Values from experiment

Q: What unit cell volume has been measured for H12PtC6N6O8 (P21/c, 66 atoms per cell, 296 K, diffraction)?
A: 642.5 Å³.

Q: What unit cell volume has been measured for C9H10O4 (P21, 46 atoms per cell, 298 K, diffraction)?
A: 448.5 Å³.

Task: give the experimental result for NbN (Fm-3m, Z = 4, diffraction).
Answer: unit cell volume 85.77 Å³

Task: give the experimental result for Cu2HgGeS4 (I-42m, Z = 2, diffraction).
Answer: unit cell volume 317.4 Å³

Q: What unit cell volume has been measured for PdMnSb (half-Heusler, F-43m, 12 atoms per cell)?
A: 245.3 Å³.

Q: What unit cell volume has been measured for KH2AsO4 (tetragonal, I-42d, Z = 4, 298 K)?
A: 416.8 Å³.

Q: What unit cell volume has been measured for K2Cd2S3O12 (P212121, Z = 4, diffraction)?
A: 1067 Å³.

Task: give the experimental result for Na5Ga3F14 (P21/c, 44 atoms per cell, 293 K, diffraction).
Answer: unit cell volume 546.4 Å³

Task: give the experimental result for V3Ag2TeS6 (P-62m, 12 atoms per cell, 293 K, X-ray diffraction).
Answer: unit cell volume 212.9 Å³

Q: What unit cell volume has been measured for RbNa2Ge17 (Fd-3m, 160 atoms per cell, diffraction)?
A: 3714 Å³.

Task: give the experimental result for PrRu4Sb12 (Im-3, 34 atoms per cell, X-ray diffraction).
Answer: unit cell volume 795.3 Å³

Task: give the experimental result for Zn (P63/mmc, 2 atoms per cell, diffraction).
Answer: unit cell volume 30.42 Å³

Q: What unit cell volume has been measured for Li2V6O13 (C2/m, 42 atoms per cell, 293 K, diffraction)?
A: 465.6 Å³.

Task: give the experimental result for Fe2P (C22 type, P-62m, Z = 3).
Answer: unit cell volume 103.2 Å³

Task: give the experimental result for CeAg2Ge2 (tetragonal ThCr2Si2-type, I4/mmm, Z = 2, 300 K, powder XRD).
Answer: unit cell volume 203 Å³

Task: give the experimental result for C9H7Br2NO2 (Cc, Z = 4, 213 K, diffraction).
Answer: unit cell volume 1004 Å³

Q: What unit cell volume has been measured for LiGaMo2O8 (P-1, 24 atoms per cell, 293 K, diffraction)?
A: 310.4 Å³.

Task: give the experimental result for Sc3In (P63/mmc, 8 atoms per cell, X-ray diffraction).
Answer: unit cell volume 184.9 Å³

Task: give the experimental result for ZrZn22 (fcc, Fd-3m, Z = 8).
Answer: unit cell volume 2805 Å³

Q: What unit cell volume has been measured for EuCo2Ge2 (CeAl2Ga2 type, I4/mmm, Z = 2)?
A: 170.3 Å³.

Task: give the experimental result for K2ZnCl4 (Pna21, Z = 12, diffraction).
Answer: unit cell volume 2410 Å³

Task: give the experimental result for ScCo2 (Fd-3m, 24 atoms per cell, diffraction).
Answer: unit cell volume 327.1 Å³

Q: What unit cell volume has been measured for LaNi2Sn2 (CeAl2Ga2 type, I4/mmm, Z = 2)?
A: 202.8 Å³.

Task: give the experimental result for BN (r-BN, R3m, hexagonal axes, 6 atoms per cell, 298 K, X-ray structural analysis).
Answer: unit cell volume 54.3 Å³